Within r2SCAN meta-GGA, Co$_8$Ru$_8$InAl$_{15}$ (#129) is found to have a largest site-resolved magnetic moment of 1.02 μB, a magnetisation μ$_{0M}$ of 0.00 T, an absolute value of the spin polarization at E$_F$ of 0.00 % and a lowest energy among non-FM spin configurations, referenced to FM of -15.8 meV per magnetic atom. YSc$_2$Ge (#62) was studied in r2SCAN meta-GGA (remark: the magnetic order is undecided), where its largest site-resolved magnetic moment equals 0.48 μB, its magnetisation μ$_{0M}$ equals 0.00 T and its absolute value of the spin polarization at E$_F$ equals 0.00 %. Within r2SCAN meta-GGA, Ru$_2$FeSi (#225) is found to have a largest site-resolved magnetic moment of 3.21 μB, a magnetisation μ$_{0M}$ of 0.94 T, an absolute value of the spin polarization at E$_F$ of 80 % and a lowest energy among non-FM spin configurations, referenced to FM of 107 meV per magnetic atom. As measured, it has an ordered moment of 3.7 μB (Heusler, L21/B2, for Fe, 4.2 K). KLiLa5MoTc4O18 (P21) was studied in HSE06 hybrid DFT, where its largest site-resolved magnetic moment equals 1.60 μB, its magnetisation μ$_{0M}$ equals 0.00 T and its lowest energy among non-FM spin configurations, referenced to FM equals -193 meV per magnetic atom. MgNb$_2$RuSe$_6$ (#10) was studied in r2SCAN+rVV10 (remark: the magnetic order is undecided), where its largest site-resolved magnetic moment equals 0.11 μB and its lowest energy among non-FM spin configurations, referenced to FM equals 1 meV per magnetic atom. Within r2SCAN meta-GGA, Lu2FeCo5B2 (P4/mbm) is found to have a largest site-resolved magnetic moment of 3.16 μB, a magnetisation μ$_{0M}$ of 0.50 T, an absolute value of the spin polarization at E$_F$ of 21 % and a lowest energy among non-FM spin configurations, referenced to FM of 9 meV per magnetic atom. Within r2SCAN meta-GGA, Cu$_5$O$_4$F (#2) is found to have a largest site-resolved magnetic moment of 0.60 μB, a magnetisation μ$_{0M}$ of 0.00 T, an absolute value of the spin polarization at E$_F$ of 0.00 % and a lowest energy among non-FM spin configurations, referenced to FM of -36 meV per magnetic atom. FeNiAs$_4$ (#14) was studied in r2SCAN meta-GGA, where its largest site-resolved magnetic moment equals 1.07 μB, its magnetisation μ$_{0M}$ equals 0.00 T, its absolute value of the spin polarization at E$_F$ equals 0.00 % and its lowest energy among non-FM spin configurations, referenced to FM equals -48 meV per magnetic atom. MnCo$_2$Al$_4$ (#166) was studied in r2SCAN meta-GGA, where its largest site-resolved magnetic moment equals 3.17 μB, its magnetisation μ$_{0M}$ equals 0.00 T, its absolute value of the spin polarization at E$_F$ equals 0.00 % and its lowest energy among non-FM spin configurations, referenced to FM equals -15 meV per magnetic atom. Fe$_3$NS$_2$ (#44) was studied in r2SCAN meta-GGA, where its largest site-resolved magnetic moment equals 3.05 μB, its magnetisation μ$_{0M}$ equals 0.00 T and its lowest energy among non-FM spin configurations, referenced to FM equals -369 meV per magnetic atom. Tl$_2$V$_3$O$_7$ (#12) was studied in r2SCAN+U, where its largest site-resolved magnetic moment equals 0.71 μB, its magnetisation μ$_{0M}$ equals 0.00 T and its lowest energy among non-FM spin configurations, referenced to FM equals -2 meV per magnetic atom. Within r2SCAN meta-GGA, Na3Ti6O14 (Pm) (remark: the magnetic order is undecided) is found to have a largest site-resolved magnetic moment of 0.66 μB, a magnetisation μ$_{0M}$ of 0.04 T and a lowest energy among non-FM spin configurations, referenced to FM of -0.1 meV per magnetic atom. Within r2SCAN meta-GGA, Er2LuC2 (P-3m1) (remark: 4f moments left out; the magnetic order is undecided) is found to have a largest site-resolved magnetic moment of 0.06 μB, a magnetisation μ$_{0M}$ of 0.08 T and an absolute value of the spin polarization at E$_F$ of 10 %. RuSi$_2$O$_6$ (#136) was studied in r2SCAN meta-GGA, where its largest site-resolved magnetic moment equals 1.08 μB, its magnetisation μ$_{0M}$ equals 0.00 T and its lowest energy among non-FM spin configurations, referenced to FM equals -20 meV per magnetic atom. FeGaO$_3$ (#194) was studied in r2SCAN+U, where its largest site-resolved magnetic moment equals 3.70 μB, its magnetisation μ$_{0M}$ equals 0.00 T and its lowest energy among non-FM spin configurations, referenced to FM equals -288.8 meV per magnetic atom. Measurements on FeGaO3 (Pna21) find an ordered moment of 3.9 μB (for Fe, Fe1 site). Measurements on FeGaO3 (orthorhombic Pc2_1n, Pna21) find a saturation moment per atom of 0.09 μB (ceramic, 5 K, vibrating sample magnetometry). Co$_3$Si (#225) was studied in revTPSS, where its largest site-resolved magnetic moment equals 1.45 μB, its magnetisation μ$_{0M}$ equals 1.01 T, its absolute value of the spin polarization at E$_F$ equals 46 % and its lowest energy among non-FM spin configurations, referenced to FM equals 117 meV per magnetic atom. Within r2SCAN+U, LiFePO4 (Pnma) is found to have a largest site-resolved magnetic moment of 3.46 μB, a magnetisation μ$_{0M}$ of 0.00 T and a lowest energy among non-FM spin configurations, referenced to FM of -13 meV per magnetic atom. Experiment gives it an ordered moment of 4.09 μB (olivine, orthorhombic, for Fe, quoted from earlier work) and a saturation moment per atom of 0.6286 μB (orthorhombic olivine, single crystal, in a saturating field, 5 K, pulsed-field magnetization). Mn$_5$Pt$_2$S$_{12}$ (#141) was studied in r2SCAN meta-GGA (remark: the magnetic order is undecided), where its largest site-resolved magnetic moment equals 3.93 μB, its magnetisation μ$_{0M}$ equals 0.14 T and its absolute value of the spin polarization at E$_F$ equals 16 %.